DFT results

| formula | space group | system | experiment | method | remark | result |
|---|---|---|---|---|---|---|
| Cu2HgGeS4 | #31 | under 12 GPa pressure | Cu2HgGeS4 (high-temperature orthorhombic, Pmn21) at ambient pressure: band gap 1.6 eV | rSCAN | - | theoretical direct band gap 0.861 eV |
| KLaHf2O6 | P4/mmm | - | - | DFT-PBEsol | doubtful | directionally averaged hole effective mass (harmonic mean) 1.534 m₀ |
| CsUO2(SeO3)Cl | P21/c | - | - | DFT-r2SCAN | - | shear modulus of elasticity 8.5 GPa; E 21.3 GPa; ν 0.26; theoretical density 4.73 g/cm3; bulk modulus 11.5 GPa; A^U 4.0 |
| Si2B11As | Cm | - | - | r2SCAN+rVV10 | - | V/N 9.8 Å^3/atom |
| C6H6N2O4S | Cc | - | volume 10.65 Å³/atom (291 K, diffraction) | MACE-MPA-0+D3(BJ) (machine-learned potential) | doubtful: it relaxed to a cell whose proportions differ from the given one's by over 8% | V/N 10.9 Å^3/atom |
| KLuTe2 | #194 | - | - | r2SCAN+rVV10 | - | CBM effective mass 0.47 m₀ |
| Y6RhTe5 | #12 | - | - | r2SCAN+rVV10 | the magnetic order is undecided | magnetic moment per atom 0.08 Bohr magnetons per atom |
| half-Heusler ScPtBi | - | electrons | - | HSE06 with spin–orbit coupling | - | thermopower at 600 K for a doping level of 1e+18 cm⁻³ 2 μV/K; thermopower at 600 K for a doping level of 1e+19 cm⁻³ -54 μV/K; thermopower at 600 K for a doping level of 1e+20 cm⁻³ -105 μV/K |
| CaAu11Al | #12 | - | - | DFT-r2SCAN | - | electron occupation of the 5d subshell per gold atom 9.8; barycentre of the filled part of the Au 5d band referenced to the Fermi energy -4.52 eV; electron occupation of the 3p subshell per aluminum atom 2.6; barycentre of the filled part of the Al 3p band referenced to the Fermi energy -4.55 eV |
| La2PdAgSb4 | P-4m2 | - | - | r2SCAN+rVV10 | - | C11 114 GPa; C12 47.6 GPa; C13 58.5 GPa; C33 87.9 GPa; C44 28.3 GPa; C66 43.8 GPa |
| I4/mmm SrO2(001) on Pmc21 AlGaN2(010) [wurtzite (10-10)] | - | - | - | r2SCAN+rVV10 | - | work per unit area to separate the interface into two free surfaces 0.94 J/m2; minimum interfacial distance 1.99 Å; interface dipole -1.69 eV |
| hexagonal BN | - | N on the B site | - | DFT-HSE06 | the host may rearrange around N_B(-1) | M_tot (q = -1) 1 μ_B |
| Bi3GaS6 | #36 | - | - | r2SCAN+rVV10 | - | electron occupation of the 6s subshell per bismuth atom 2.0; occupied Bi 6s band centre relative to the VBM -9.69 eV; electron occupation of the 6p subshell per bismuth atom 2.1; electron occupation of the 4s subshell per gallium atom 1.0; occupied Ga 4s band centre relative to the VBM -7.71 eV; electron occupation of the 4p subshell per gallium atom 1.7 |
| MgSb2 | #98 | temperature: 900, bands: hse06, carriers: electrons, doping: 19 | - | strained cells' levels (r2SCAN, without spin-orbit coupling) | - | conduction-band deformation potential 2.0 eV |
| CuMgMn3O8 | #12 | - | - | r2SCAN+U | - | E_hull 56 meV atom⁻¹; theoretical density 4.42 g/cm3 |
| Ir2ZnZr | I4/mmm | - | - | N12 | - | V/N 15.5 Å^3/atom |
| NaBN2H6 | #14 | - | - | DFT-r2SCAN | - | shear modulus of elasticity 7.7 GPa; E 20.1 GPa; ν 0.31; theoretical density 1.26 g/cm3; bulk modulus 16.4 GPa; A^U 2.9 |
| Hf2ZrCN2 | #156 | - | - | rev-vdW-DF2 | - | V/N 12.0 Å^3/atom |
| In0.375Ga0.625As0.8125Sb0.1875/Al0.5625Ga0.4375As0.4375Sb0.5625 on InP(001) | - | - | - | HSE06 with spin–orbit coupling | - | Ec(Al0.5625Ga0.4375As0.4375Sb0.5625) - Ec(In0.375Ga0.625As0.8125Sb0.1875) 0.953 eV; Ev(In0.375Ga0.625As0.8125Sb0.1875) - Ev(Al0.5625Ga0.4375As0.4375Sb0.5625) -0.00876 eV; theoretical Eg(In0.375Ga0.625As0.8125Sb0.1875) 0.505 eV; theoretical Eg(Al0.5625Ga0.4375As0.4375Sb0.5625) 1.45 eV |
| SrZnIn6 | #123 | - | - | DFT-r2SCAN | - | average Bader volume per Sr atom 23.0 Å3; average Bader volume per Zn atom 19.5 Å3; average Bader volume per In atom 29.0 Å3 |
| EuSbO2I | #63 | - | - | DFT-r2SCAN | - | theoretical smallest valence-to-conduction band separation at the same k-point 0.40 eV; theoretical Eg (with SOC) 0.18 eV |
| pyrochlore iridate Eu2Ir2O7 | - | - | - | DFT-r2SCAN | - | absolute value of the spin moment μS at the Eu site (SOC included) 6.04 μ_B; total ms (with SOC) 12.92 μB per formula unit |
| KAgHfS3 | #11 | - | - | DFT-r2SCAN | - | theoretical direct band gap with SOC 1.29 eV |
| ScFeC2 | #129 | - | - | DFT-r2SCAN | - | L* value 76; color coordinate a* -2; CIELAB b* 6; C* 6 |